Calculated properties

When Hg4SSe4TeZn2 (Cm) (m/n superlattice, m = 1, n = 1) is calculated with Stillinger-Weber (force field), the bulk elastic modulus is 59 GPa.
When Cd4Cu4InPd (R3m) is calculated with DFT (r2SCAN), the second-largest principal plasma energy ħω_p as a fraction of the largest is 1, the solar absorptance of a flat surface is 22 %, the visible light transmission (VLT) at 10 nm film thickness is 43 %, the −Re(ε)/Im(ε) at a wavelength of 633 nm is 1.45, the reflectance (633 nm) is 69 % and the reflectance contrast between polarisations at 633 nm is 1 points.
We ran hybrid DFT (HSE06) on SbAs (C2/m) and found that its calculated energy gap including spin-orbit interaction is 0.00 eV. Experiment gives SbAs (R3m) a band gap of 0 eV (metallic, no gap).
We ran r²SCAN+U on Bi12MnO20 (C2) and found that its bulk elastic modulus is 56 GPa.
When the C_As defect in zinc-blende AsGa is calculated with r²SCAN with HSE06 band edges, the acceptor ionization energy (0/1-) is 0.03 eV and the trap depth Ec − Et (0/1-) is 1.32 eV. In the lab, AsGa (F-43m) shows a defect level above the valence band of 27 meV, or 0.027 eV (for C, acceptor, As site). In the lab, AsGa (cubic, F-43m) shows a defect level above the valence band of 26 meV (for C, 298 K, acceptor).
When I10La6Tc (P-1) is calculated with r²SCAN+rVV10, the zz component of the Tc electric-field-gradient tensor in its principal axis system is 1.23 ×10²¹ V/m², the Tc quadrupolar asymmetry parameter ηQ is 1, the magnitude of the Tc quadrupole coupling constant is 3.83 MHz and the highest nuclear quadrupole resonance frequency of technetium is 0.584 MHz.
When Mg4VO5 (R-3m) (double counting: following, kelvin: 600) is calculated with r²SCAN+DMFT at 600 K, the magnetic-ion share of the DMFT DOS at the gap edge where that share is smaller (0 if gapless or if a wide band sets the gap) is 91 %.
We ran DFT (r2SCAN) on RhAuZn2 (I4/mmm) and found that its volume-normalized absorption cross section of a small nanosphere in water (400–700 nm) is 22 μm²/μm³ and its volume-normalized absorption cross section of a small nanosphere in water (700–1350 nm) is 6.0 μm²/μm³.
When the Al_Y× defect in AlNi4Y (Cmmm) (relative to the pure elements, supercell of 36 atoms) is calculated with DFT (PBEsol), the defect formation enthalpy ΔHf is 1.71 eV.
When Al4CaCu (Cmcm) is calculated with DFT (r2SCAN), the distance between the nearest copper and aluminum atoms is 2.40 Å, the first-neighbor distance r(Al–Al) is 2.64 Å and the distance between the nearest calcium and aluminum atoms is 2.98 Å.
When a K2PtCl4(111)/ScAlN2(010) [wurtzite (10-10)] junction is calculated with r²SCAN+rVV10, the W_sep is 1.28 J/m2, the minimum distance across the interface d_min is 2.06 Å and the interface dipole potential is 0.53 eV.
When Ru5Y2Zn5 (Pmmm) is calculated with DFT (r2SCAN), the N(EF) is 0.64 per eV per atom.
When Cl6CrCsPu (C2) is calculated with r²SCAN+U, the calculated direct band gap is 1.43 eV and the calculated energy gap including spin-orbit interaction is 1.61 eV.
We ran EAM (force field) on FePd6Au5 (Cmmm) and found that its bulk elastic modulus is 180 GPa.
When Cl5In3Na2 (C2/m) is calculated with BLYP (remark: doubtful), the average electron effective mass is 0.53 m_e.
When BeMn2O3 (Imm2) (keeping the BeZn2O3 lattice) is calculated with DFT (r2SCAN) (remark: without LO-TO splitting), the highest-frequency Γ mode without LO–TO splitting is 841 cm⁻¹.